{"compound": "Be4La2Zr", "space_group": "R-3m, No. 166", "method": "r²SCAN+rVV10", "volume [Å³ per atom]": 18.0}
{"compound": "Cl2SSc2Se", "space_group": "Pmm2, No. 25", "method": "HSE06+D3", "volume [Å³ per atom]": 24.5}
{"compound": "BaLi2Na2P2", "space_group": "R-3m, No. 166", "method": "PET-MAD-S 1.6 (machine-learned potential)", "volume [Å³ per atom]": 22.3}
{"compound": "O2V(R)", "experiment": "volume = 9.77 Å³/atom (diffraction)", "method": "GGA-PBEsol", "volume [Å³ per atom]": 9.6}
{"compound": "NiSbY", "space_group": "F-43m, No. 216", "experiment": "volume = 20.96 Å³/atom (diffraction)", "method": "HSEsol", "volume [Å³ per atom]": 20.4}
{"compound": "AuRbS2Se", "space_group": "C2/c, No. 15", "method": "r²SCAN", "volume [Å³ per atom]": 29.2}
{"compound": "Cl6KNaNp", "space_group": "P-31c, No. 163", "method": "r²SCAN+rVV10", "volume [Å³ per atom]": 30.5}
{"compound": "CuIO6Tl", "space_group": "P312, No. 149", "method": "r²SCAN", "volume [Å³ per atom]": 12.3}
{"compound": "IrNb3O24P6", "space_group": "R3, No. 146", "method": "r²SCAN", "volume [Å³ per atom]": 14.0}
{"compound": "Nb2Pd", "space_group": "Fmmm, No. 69", "system": "biaxial ε_∥ = +0.5%, (100) plane", "method": "PET-MAD-S 1.6 (machine-learned potential)", "volume [Å³ per atom]": 16.9}
{"compound": "Au2F5Pd", "space_group": "C2/m, No. 12", "system": "+1% [100] uniaxial strain", "method": "rev-vdW-DF2", "volume [Å³ per atom]": 16.1}
{"compound": "As2O9Zr2", "space_group": "C2/m, No. 12", "method": "r²SCAN", "volume [Å³ per atom]": 14.3}
{"compound": "Ti5FeSb2", "space_group": "I4/mcm", "experiment": "volume = 17.76 Å³/atom (diffraction)", "method": "r²SCAN", "volume [Å³ per atom]": 17.4}
{"compound": "Ge5Nb4Pt5", "space_group": "I-4, No. 82", "method": "r²SCAN", "volume [Å³ per atom]": 19.3}
{"compound": "InGaS2Se", "space_group": "Cmc21", "method": "r²SCAN+D3(BJ)", "volume [Å³ per atom]": 23.3}
{"compound": "ordered CuSnAsP0.5Sb0.5", "space_group": "P1, No. 1", "method": "PET-OMat-S (machine-learned potential)", "volume [Å³ per atom]": 25.1}